| crystal | space group | case | theory | electronic heat capacity coefficient γ [mJ/(mol K²)] | experimental value |
|---|---|---|---|---|---|
| Cr₅Mn | Cmmm, #65 | - | PBEsol+DMFT | 15.618 | - |
| RuCoCuGa | P4mm | - | PBEsol+DMFT | 22.704 | - |
| Y3Co2Sn3 | C2/m | -2.25% biaxial strain in the (001) plane | PBEsol+DMFT | 15.200 | - |
| Sc₄RuAg₃ | P4/mmm, #123 | - | PBEsol+DMFT | 12.672 | - |
| V₂Mo₂S₄Te₃Se | Pm, #6 | - | PBEsol+DMFT | 41.77 | - |
| Zr₃VRu₄ | Im3̄m, #229 | - | PBEsol+DMFT | 21.208 | - |
| LuCrO4 | C2/c | - | PBEsol+DMFT | 28.026 | - |
| VFeCoGa | F4̄3m, #216 | (001) biaxial strain, ε = -1.6% | PBEsol+DMFT | 23.564 | - |
| Sr2Co6AlGa3 | P-6m2 | - | PBEsol+DMFT | 144.0 | - |
| hcp nickel (Ni) | P6₃/mmc, #194 | uniaxially strained by +3% along [0001], zero transverse strain | PBEsol+DMFT | 28.80 | unstrained Ni (Fm-3m): Sommerfeld coefficient = 7.02 mJ/(mol K²) (low temperature, low-temperature heat capacity) |
| C54 titanium disilicide (TiSi2) | Fddd, #70 | (001) biaxial strain, ε = -3.6% | PBEsol+DMFT | 2.817 | TiSi2 (Fddd): Sommerfeld coefficient = 3.36 mJ/(mol K²) (from 1.6 to 22 K, from the heat capacity, on a single crystal) |
| HfNbCSn | P6̄m2, #187 | - | PBEsol+DMFT | 6.452 | - |
| LaRh2PtB | P4/mmm | - | PBEsol+DMFT | 0.990 | - |
| NbS (niobium monosulfide) | P6̄m2, #187 | (101̄0) biaxial strain, ε = +1% | PBEsol+DMFT | 3.748 | - |
| Nb₂RuCo₃ | P6₃/mmc, #194 | - | PBEsol+DMFT | 48.918 | - |
| MnCo5Ga6 | Immm | - | PBEsol+DMFT | 41.99 | - |
| ScNiSn | F4̄3m, #216 | (110)-oriented surface, thickness t = 4.3 Å | PBEsol+DMFT | 9.057 | - |
| Pd₅Pb | R32, #155 | - | PBEsol+DMFT | 5.958 | - |
| RuIr₅ | P4/mmm, #123 | (110)-oriented surface, thickness t = 7.6 Å | PBEsol+DMFT | 23.370 | - |
| monoclinic NiCo₂Se₄ | - | - | PBEsol+DMFT | 14.714 | - |
| ScRhCuAl | F4̄3m, #216 | - | PBEsol+DMFT | 5.208 | - |
| IrRhIn₂ | Fm3̄m, #225 | (110)-oriented surface, thickness t = 11.3 Å | PBEsol+DMFT | 4.112 | - |
| MoCo₃ | P6₃/mmc, #194 | using the MoRh₃ cell parameters | PBEsol+DMFT | 30.004 | - |
| CuAl2-type iron digermanide (FeGe2) | - | +2% axial strain in the [100] direction | PBEsol+DMFT | 34.68 | - |